DFT results

Calculations on hcp Cd in P63/mmc with r²SCAN yield a volume of 21.9 Å³ per atom. Measurements on Cd (P63/mmc) find a volume of 21.59 Å³/atom (diffraction).
With LDA, we obtain for antifluorite dimagnesium silicide (biaxial ε_∥ = +0.5%, (110) plane) a volume of 20.6 Å³ per atom. As measured, unstrained Mg2Si (Fm-3m) has a volume of 21.22 Å³/atom (diffraction).
With r²SCAN, we obtain for BaSrSbCl in Pnma a volume of 36.4 Å³ per atom.
With r2SCAN+rVV10, we obtain for CdAu₂O₄ in I4₁/a a volume of 12.5 Å³ per atom.
With GGA-PBEsol, we obtain for Sr₂ZnN₂ in I4/mmm (biaxial ε_∥ = +1.5%, (001) plane) a volume of 19.1 Å³ per atom. Experiment gives unstrained Sr2ZnN2 (I4/mmm) a volume of 19.24 Å³/atom (diffraction).
Calculations on barium metal in Im3̄m (6 GPa) with GGA-PBEsol yield a volume of 39.0 Å³ per atom. In the lab, Ba (Im-3m) at ambient pressure shows a volume of 63.44 Å³/atom (300 K, diffraction).
With r²SCAN, we obtain for Th₃Co₂IrBe₃ in P6̄2m a volume of 17.4 Å³ per atom.
Calculations on KZrH₅ in P4/n (non-spin-polarized) with GGA-PBE yield a volume of 11.2 Å³ per atom.
With GGA-PBE, we obtain for NaCu3O2 in Ibam a volume of 13.3 Å³ per atom.
Calculations on beta-TiCl3 in P63/mcm with r2SCAN+U yield a volume of 26.6 Å³ per atom. Experimentally, TiCl3 (P63/mcm) has a volume of 24.77 Å³/atom (diffraction).
With r²SCAN, we obtain for GaAlB in P3̄m1 a volume of 12.7 Å³ per atom.
With r²SCAN, we obtain for Zr₂NbCN₂ in P3̄m1 a volume of 11.9 Å³ per atom.